Computed values

1. lithium trifluoroberyllate (LiBeF₃) (No. 148): HSE06 calculated direct band gap 9.83 eV
2. GaAlSiO4 (Pna21): HSE06 calculated direct band gap 4.05 eV
3. N3 Sm1 Zn3 (No. 156): r²SCAN (remark: 4f levels left out) calculated direct band gap 1.25 eV
4. tin(II) bromide iodide (SnIBr) (No. 62): HSE06 calculated direct band gap 3.07 eV
5. Hf2 Pt1 S2 Se4 (No. 156): HSE06 calculated direct band gap 1.82 eV
6. Cu1 Na1 S1 (No. 62): HSEsol calculated direct band gap 1.12 eV, volumetric mass density 3.25 g/cc, energy relative to competing phases 51 meV per atom
7. MoO3 (Ima2): r²SCAN+rVV10 calculated direct band gap 2.33 eV [observed: MoO3 (orthorhombic alpha-MoO3, Pnma): smallest direct gap = 3.2 eV (nanostructure, diffuse reflectance spectroscopy)]
8. Ag5 Cs1 Te3 (No. 136): HSE06 calculated direct band gap 0.54 eV
9. Br2 C1 Sc2 (No. 164): HSE06+D3 calculated direct band gap 1.99 eV, volumetric mass density 4.55 g/cc
10. Br1 F5 Fe2 (No. 125): r²SCAN+rVV10 calculated direct band gap 1.41 eV
11. Ge1 Te4 Ti1 (No. 36): HSE06 calculated direct band gap 0.87 eV
12. Cs2 Mn1 O3 (No. 63): r²SCAN+U calculated direct band gap 0.88 eV
13. Ruddlesden-Popper Sr₃Cr₂O₇: r²SCAN+U+rVV10 calculated direct band gap 0.51 eV
14. H6 Na2 Pt1 (No. 225): HSE06 calculated direct band gap 5.46 eV, volumetric mass density 4.20 g/cc
15. quadruple perovskite YCu₃Cr₄O₁₂: r²SCAN+U calculated direct band gap 0.72 eV
16. BaIn2Te4 (Cccm): PBE calculated direct band gap 1.11 eV
17. Al1 Na1 Te2 (No. 122): HSE06 calculated direct band gap 3.13 eV, volumetric mass density 3.72 g/cc
18. Cr2 Mn1 S6 Ti1 (No. 146): r²SCAN calculated direct band gap 0.69 eV
19. As2 Cu1 Sm1 Zn1 (No. 156): HSE06 (remark: 4f levels left out) calculated direct band gap 1.02 eV
20. Cl6 I2 Tc1 Ti1 (No. 65): HSE06 calculated direct band gap 1.00 eV
21. Co1 Fe3 O6 (No. 8): HSE06 calculated direct band gap 2.65 eV, volumetric mass density 4.92 g/cc
22. spinel Y2CdS4 (Fd-3m): HSE06 calculated direct band gap 2.10 eV
23. Ca2 Lu2 O5 (No. 12): HSE06 calculated direct band gap 5.68 eV
24. Ba1 H6 Pt1 (No. 166): HSE06 calculated direct band gap 4.17 eV
25. Ho1 Lu1 S3 (No. 155): HSE06 (remark: 4f levels left out) calculated direct band gap 3.67 eV
26. Ba2 Nb1 O6 Tm1 (No. 225): HSE06 (remark: 4f levels left out) calculated direct band gap 4.50 eV
27. Bi1 K1 O2 (No. 15): HSE06 calculated direct band gap 2.62 eV
28. As2 O6 Tl1 (No. 162): HSE06 calculated direct band gap 2.50 eV
29. Li3Sc6Pt4Sb7 (R3): HSE06 calculated direct band gap 0.94 eV, volumetric mass density 7.33 g/cc, energy relative to competing phases 129 meV per atom
30. CaBe2TeO6 (R-3): r²SCAN calculated direct band gap 4.55 eV
31. CrO(OH) (P213): r²SCAN+rVV10 calculated direct band gap 2.30 eV
32. CsBiTe2 (P-3m1): HSE06 calculated direct band gap 1.80 eV